Reported measurements

BaFMgBi (LaOAgS-type (1111) tetragonal, P4/nmm, Z = 2, 293 K, powder XRD) | measured | cell volume V 211.9 Å³, or 26.49 Å³ per atom
OsS2 (Pa-3, 12 atoms per cell, single crystal, 293 K, single-crystal X-ray diffraction) | measured | cell volume V 177.4 Å³, or 14.79 Å³ per atom
ZnH12C4N2Cl4 (P212121, 92 atoms per cell, 120 K, diffraction) | measured | cell volume V 1081 Å³, or 11.75 Å³ per atom
K2ReBr6 (K2PtCl6 type, Fm-3m, 36 atoms per cell) | measured | cell volume V 1138 Å³, or 31.61 Å³ per atom
Y10RuAl3 (P63/mmc, 28 atoms per cell, single crystal, 293 K, single-crystal X-ray diffraction) | measured | cell volume V 764 Å³, or 27.28 Å³ per atom
Zn2GaCuS4 (I-42m, 16 atoms per cell, 299 K, diffraction) | measured | cell volume V 304.5 Å³, or 19.03 Å³ per atom
Mg3Sb2 (trigonal, P-3m1, Z = 1) | measured | cell volume V 129.1 Å³, or 25.81 Å³ per atom
SnH10C4SO2 (Pnma, Z = 4, 293 K, diffraction) | measured | cell volume V 788.8 Å³, or 10.96 Å³ per atom